Computed values

Crystal  Symmetry  Case  Functional  V/N [Å³ per atom]  experiment
Sc2Ti6N  P-3m1  -  r2SCAN+SOC  17  -
YMoO3  Pnma  -  r2SCANh  12  -
ZnPbO2  Pnma  pressurized to 8 GPa  HSE06  14  -
Au9V2Nb  P-3m1  -  HSEsol  17  -
IrRh2Sr  R-3m  -  r²SCAN  19  -
CoTa7  I4/mmm  -  r²SCAN  17  -
Al2Ga2PtIr3Zr4  Imm2  -  PET-OMAD-S (machine-learned potential)  17  -
V2SiO7  Pa-3  -  r²SCAN  14  -
Pd6FeSc  Fm-3m  -  r²SCAN  15  -
Ag3CuPd10Mo2  Amm2  -  EAM (force field)  15  -
BeHgCd3STe4  Pm  -  PET-OMAD-S (machine-learned potential)  30  -
Ni2VTa5  P-4m2  -  PET-OMat-S (machine-learned potential)  16  -
In2Be15Mg7Te24  P1  -  HSEsol  26  -
HfCu2Sr2Se5  C2/m  -  r2SCAN+rVV10  23  -
NiNaCs2Cl6  P-3m1  -  r2SCAN+U+rVV10  27  -
Al3Fe4Ti  P4/mmm  -  r²SCAN  12  -
Th2CeN4  Pbam  -  r²SCAN  16  -
In2Se  C2/m  -1.2% biaxial strain in the (100) plane  PBEsol  26  -
RuSrCsCl6  P312  -  r2SCAN+rVV10  34  -
Pd3SrO4  Pm-3n  -  r²SCAN  12  volume = 12.36 Å³/atom (diffraction)
Pb3SeTe2  Pmmn  -  r²SCAN  33  -
LaZnAlP2O  Pmn21  -  HSE06  20  -
Sn3W2O9  C2  -  r2SCANh  14  -
Bi2GaScS6  Pm  -  r2SCAN+rVV10+SOC  25  -